Computed values

Q: What does PBE give for TiCrGe in P6̄2m, no. 189 (no spin)?
A: The incompressibility is 166 GPa.

Q: What does LDA give for the (110) surface of IrNi2Au in Pmmm (8.7 Å film)?
A: The net magnetization is 0.21 μ_B/atom.

Task: estimate the r²SCAN result for BaIrGe3 in I4mm.
Answer: enthalpy of formation -0.56 eV/atom

Q: What does LDA (VWN) give for BeZnS2 in P3m1?
A: The orientationally averaged effective hole mass (harmonic average) is 0.538 m_e.

Experiment gives NbC (Fm-3m) a volume of 11.16 Å³/atom (diffraction).
Q: What does PBEsol give for NbC in P6₃/mmc, no. 194?
A: The mean atomic volume is 11.0 Å3/atom.

Q: What does rev-vdW-DF2 give for AgCO₃ in Pmn2₁, no. 31?
A: The theoretical density is 3.84 g/cc, the energy above the lowest-energy combination of other phases is 66 meV per atom and the electronic density of states at the Fermi level N(E_F) is 0.42 per eV per atom.

Q: What does r²SCAN give for YNiPb in Pnma?
A: The net magnetization is 0.00 μ_B/atom.

Task: estimate the HSE06 (with r²SCAN's spin-orbit coupling added) result for SnSbSF₃ in P1, no. 1 (gap: HSE06, wavelength: 589, thickness: 500).
Answer: computed band gap with SOC 3.29 eV and computed direct–fundamental bandgap difference ΔE_g with spin-orbit coupling (SOC) 0.07 eV

Task: estimate the r²SCAN result for scheelite-type AgTcO₄ in I4₁/a, no. 88.
Answer: theoretical density 5.52 g/cc, energy above the lowest-energy combination of other phases -154 meV per atom and E_coh 4.64 eV/atom

Task: estimate the r²SCAN result for TlGa₂AsSe₆ in P1, no. 1.
Answer: high-frequency dielectric constant ε_∞ 7.99

Q: What does AM05 give for a (110)-oriented CsKSe surface in F4̄3m, no. 216 (11.3 Å film)?
A: The valence band maximum below the vacuum level is 3.19 eV.

Task: estimate the r²SCAN+U result for NiPtO₃ in Cmmm, no. 65.
Answer: max. atomic moment 1.72 Bohr magnetons, magnetization 0.00 T and energy advantage of parallel spin alignment over the best alternative arrangement -6 meV per magnetic atom

Task: estimate the r²SCAN+rVV10 with independent particles and HSE06's gap, at long wavelengths result for K₂AuAs in Cmcm, no. 63 (gap: HSE06, wavelength: 589, thickness: 500).
Answer: n(0) (IPA) 2.68 and zero-frequency birefringence at the independent-particle level 0.633

Task: estimate the PET-MAD-S 1.6 (machine-learned potential) result for Ti3AlGe in Pm-3m.
Answer: mean atomic volume 20.2 Å3/atom

Q: What does r²SCAN give for UPt2Cd2 in I4/mmm?
A: The enthalpy of formation is -0.52 eV/atom.

Q: What does r²SCAN+rVV10 give for KNa₂Au₃Bi₂ in R3̄m, no. 166?
A: The mean atomic volume is 26.6 Å3/atom.